Calculated properties

Calculations on monoclinic AgPuO(PO4) (space group C2/c, #15) with r2SCAN yield an energy above hull (E_hull) of 35 meV per atom, a cohesive energy of 5.39 eV atom⁻¹, a crystallographic density Dx of 6.41 g/cm^3 and a formation energy with SOC of -2.439 eV atom⁻¹.
With r2SCAN, we obtain for Y2Hf2O7 pyrochlore a high-frequency edge of the phonon DOS of 806 cm-1, a mean vibrational frequency of 324 cm-1, a Debye temperature from the first moment of the phonon density of states of 622 K, a maximum phonon gap of 80 cm-1, a vibrational zero-point energy of 60.3 meV per atom and a cv at 298 K of 0.336 kJ/(kg K).
With r2SCAN, we obtain for orthorhombic Ag12In3Au (space group Fmm2, #42) an E_f of -0.05 eV atom⁻¹.
With r2SCAN, we obtain for Cr9Ru4 (space group R-3m) a Drude plasma frequency of 2.66 eV, an rms band velocity at the Fermi level of 2.11 ×10⁵ m/s, a λ × ρ0 of 16.4 ×10⁻¹⁶ Ω m², a lowest Drude plasma frequency of 1.42 eV, a maximum plasma frequency of 3.10 eV and a ρλ product along the best axis of 12.4 ×10⁻¹⁶ Ω m².
Calculations on trigonal ScMgCu2Ga2 (space group P-3m1, #164) with r2SCAN yield a B0 of 84 GPa.
Calculations on Y8Si3Te3S (space group R-3m) with r2SCAN+rVV10 yield a density of states at the Fermi level of 0.38 per eV per atom.
With HSE06, we obtain for cubic K2PdHgH6 (space group Fm-3m, #225) a calculated band gap of 1.58 eV.
With r2SCAN+SOC, we obtain for cubic RhF3 (space group Fd-3m, #227) a r2SCAN-calculated gap including spin-orbit effects of 1.28 eV.
Calculations on tetragonal Pd5Cu2Sb (space group I4/mmm, #139) with PBEsol yield a lowest zone-center optical phonon frequency (negative if imaginary) of 104.8 cm-1.
With r2SCAN, we obtain for the (11-22) surface of BaCa(CO3)2 (space group P321) (ending in O over 2 O, O, O and CaC, from the bulk band edges) a surface ionization energy of 5.99 eV.
With r2SCAN with HSE06 band edges, we obtain for Mg/AlGaN2 (000-1) (remark: this method failed its lab check) an n-SBH of 2.55 eV and a p-SBH of 1.64 eV.
Calculations on ZrB12 (space group Fm-3m) with PBE0 yield an elastic stiffness coefficient c33 of 438 GPa, an elastic stiffness coefficient c44 of 271 GPa and an elastic stiffness coefficient c66 of 271 GPa. In experiments on it, the C44 is 265 GPa (low-temperature measurement).